MgZnSSe (#156)
functional: GGA-PBEsol
wavenumber of the lowest-lying optical phonon at the Brillouin zone centre (negative if imaginary): 58.79 cm-1
average lattice thermal conductivity at 300 K: 10.70 W/m-K
phonon thermal conductivity κph in the plane normal to c at 300 K: 11.10 W/m-K
c-axis component of the lattice thermal conductivity tensor at 300 K: 9.886 W/m-K
average lattice thermal conductivity of the isotopically pure crystal at 300 K: 11.33 W/m-K

AlB2-type NbB2 (P6/mmm), +2% biaxial strain in the (11-20) plane, other dimensions held
functional: r2SCAN meta-GGA
wavenumber of the lowest-lying optical phonon at the Brillouin zone centre (negative if imaginary): 378.4 cm-1
electron-phonon coupling parameter: 0.944
electronic mean free path ℓ at 300 K: 5.232 nm
observed: unstrained NbB2 (P6/mmm): electron–phonon coupling constant 0.36 (polycrystal, by McMillan's formula, McMillan formula from calorimetric Tc and Debye temperature)

TiMo5Pt2 (P-4m2)
functional: PET-OMat-S (machine-learned potential)
wavenumber of the lowest-lying optical phonon at the Brillouin zone centre (negative if imaginary): 79.39 cm-1

NiW3 (Fm-3m)
functional: MACE-MPA-0 (machine-learned potential)
wavenumber of the lowest-lying optical phonon at the Brillouin zone centre (negative if imaginary): 99.53 cm-1

V2CN (#187)
functional: PET-OMat-S (machine-learned potential)
wavenumber of the lowest-lying optical phonon at the Brillouin zone centre (negative if imaginary): 277.9 cm-1

Cd2HgS2Se (#119)
functional: Stillinger-Weber (force field)
wavenumber of the lowest-lying optical phonon at the Brillouin zone centre (negative if imaginary): 77.13 cm-1

Ag-Cu-Ru compound AgCuRu (#156)
functional: r2SCAN meta-GGA
wavenumber of the lowest-lying optical phonon at the Brillouin zone centre (negative if imaginary): 76.27 cm-1

P4As (#139)
functional: MACE-MPA-0 (machine-learned potential)
wavenumber of the lowest-lying optical phonon at the Brillouin zone centre (negative if imaginary): -87.63 cm-1

rutile tin(IV) oxide (#136), (001) in-plane biaxial strain of -1%
functional: GGA-PBEsol
wavenumber of the lowest-lying optical phonon at the Brillouin zone centre (negative if imaginary): 91.27 cm-1

trigonal Te (P3121), +1.5% biaxial strain in the (10-10) plane
functional: r2SCAN+rVV10
wavenumber of the lowest-lying optical phonon at the Brillouin zone centre (negative if imaginary): 83.46 cm-1

rhombohedral sodium azide, (0001) in-plane biaxial strain of +1.6%
functional: GGA-PBEsol
wavenumber of the lowest-lying optical phonon at the Brillouin zone centre (negative if imaginary): 122.0 cm-1

ε-indium(II) selenide
functional: DFT-LDA
wavenumber of the lowest-lying optical phonon at the Brillouin zone centre (negative if imaginary): 18.04 cm-1